* LaIrSi2 (Cmcm): linear response in PBEsol EPC constant λ 0.56
* HT-LCO: WC mean atomic volume 8.0 A^3/atom [lab value: volume = 8.04 Å³/atom (298 K, diffraction)]
* Cs3SrInPb3 (Cmc21): DFT-r2SCAN formation energy per atom -0.42 eV per atom
* HfSr<sub>2</sub>Te<sub>4</sub> (#55): r2SCAN+rVV10 formation energy per atom -1.50 eV per atom
* Hg3Te2O4F4 (P-1): DFT-HSE06 computed VBM–CBM gap 4.20 eV
* GaMgLiF<sub>6</sub> (#102): DFT-r2SCAN mean atomic volume 10.5 A^3/atom
* AlCu<sub>2</sub>Ag (#187): DFT-PBEsol formation energy per atom 0.21 eV per atom
* LiCr2O4 (C2/c): r2SCAN+U formation energy per atom -2.25 eV per atom
* ZrSeS (#10): r2SCAN+rVV10 mean atomic volume 23.9 A^3/atom
* α-TeI: r2SCAN+rVV10 mean atomic volume 39.0 A^3/atom [lab value: volume = 38.50 Å³/atom (diffraction)]
* Ni<sub>2</sub>NdSb<sub>2</sub> (#62), non-spin-polarized: DFT-r2SCAN theoretical density 8.49 g/cm³, total density of states (TDOS) at E<sub>F</sub> 0.36 per eV per atom
* Ta<sub>4</sub>SiP (#124): PBEsol with the coupling to phonons Sommerfeld coefficient 16.62 mJ/(mol K²)
* SnGaSrH (#156), +1.6% biaxial strain parallel to (0001): DFT-PBE strain energy 3.936 meV/atom, avg. in-plane stress (+ = tension) 1.747 GPa
* BaSr2Te4 (Immm): r2SCAN+rVV10 mean atomic volume 39.3 A^3/atom
* Cu<sub>2</sub>SrGeS<sub>4</sub> (#40): DFT-PBE theoretical density 4.05 g/cm³, energy above the convex hull of competing phases -1 meV/atom, crystal binding energy relative to isolated atoms 3.88 eV per atom [lab value: Cu2SrGeS4 (trigonal): density = 4 g/cm³ (experimental density)]
* ICl (#63): DFT-HSE06 computed minimum direct energy gap 2.46 eV
* LiEuCl3 (Pnma): DFT-r2SCAN (remark: the magnetic order is undecided) maximum local magnetic moment 6.88 μB, saturation magnetic polarisation J<sub>s</sub> 0.73 T, FM stabilisation energy against the most favourable competing order 0.0 meV per magnetic atom
* NbO<sub>2</sub>Br<sub>2</sub> (#2): r2SCAN+rVV10 formation energy per atom -1.88 eV per atom
* Li7Ba3Pd2 (P-3m1), no spin: DFT-r2SCAN theoretical density 3.27 g/cm³, crystal binding energy relative to isolated atoms 2.31 eV per atom, total density of states (TDOS) at E<sub>F</sub> 0.397 per eV per atom
* L12 In<sub>3</sub>Sc: PET-OMAD-S (machine-learned potential) longitudinal wave velocity of the polycrystalline aggregate 3.657 km s⁻¹, transverse elastic wave velocity in the polycrystal 1.899 km s⁻¹, θ<sub>D</sub> from elastic constants 225.9 K
* HF + CF₃COOH (T = 210 °C, p = 15000 Pa): B3LYP-D3(BJ) (remark: the pressure is the additive's, beside 1,000 Pa of HF) helper TS energy on nitride -0.45 eV, energy of the additive-mediated transition state on the oxide surface 0.26 eV
* Hf<sub>3</sub>CN<sub>2</sub> (#164): DFT-PBEsol computed VBM–CBM gap 0.00 eV
* HfSiO<sub>4</sub> (#141): RPBE reciprocal of the direction-averaged inverse hole effective mass 2.286 m_e
* NbLi<sub>3</sub>O<sub>4</sub> (#186): r2SCAN+rVV10 computed VBM–CBM gap 5.73 eV